Computed values

NiCu2O4 in C2/c, monoclinic was studied in r²SCAN+U, where its elastic tensor component C44 equals 61.7 GPa, its elastic tensor component C55 equals 88.1 GPa, its elastic tensor component C66 equals 53.1 GPa, its elastic tensor component C15 equals 29.5 GPa, its elastic tensor component C25 equals 4.9 GPa and its elastic tensor component C35 equals -6.1 GPa.

Within r²SCAN+U, Ac2CoScO6 in C2/m is found to have an electron occupation of the 5f subshell per actinium atom of 0.4, a barycentre of the filled part of the Ac 5f band referenced to the valence band edge Ev of -2.17 eV, an electron occupation of the 2p subshell per oxygen atom of 4.8 and a barycentre of the filled part of the O 2p band referenced to the valence band edge Ev of -2.19 eV.

Zr3BN5 in P4/ncc was studied in r2SCAN, where its calculated smallest direct gap equals 1.32 eV.

Within HSE06 with spin-orbit coupling, Mg3SrSiN4 in I4_1/a, tetragonal (geometry optimized with r2SCAN) is found to have a calculated smallest direct gap of 4.11 eV.

Within HSE06, InCd2CuSe4 in Cm, monoclinic is found to have a calculated smallest direct gap of 0.70 eV, a calculated E_gap with SO coupling of 0.66 eV and a calculated smallest same-k valence-to-conduction gap with SOC of 0.66 eV. As measured, InCd2CuSe4 (alloy, F-43m) has a band gap of 1.05 eV.

MoBiO4 in Pnc2, orthorhombic was studied in r²SCAN+U, where its formation energy relative to the convex hull equals 75 meV atom⁻¹, its calculated density equals 7.78 g/cm^3 and its formation energy with SOC equals -1.639 eV per atom.

Within TM, MoSiSb in I4mm, tetragonal is found to have an average DOS within approximately ±0.2 eV of the Fermi level of 0.486 states/eV per atom and a mean magnitude of the group velocity on the Fermi surface of 6.241 10⁵ m/s.

EuCuP in P63/mmc was studied in r2SCAN, where its absorption cross section per particle volume (C_abs/V) for a small sphere immersed in water, 400 to 700 nm equals 10 μm²/μm³ and its absorption cross section per particle volume (C_abs/V) for a small sphere immersed in water, 700 to 1350 nm equals 5.1 μm²/μm³.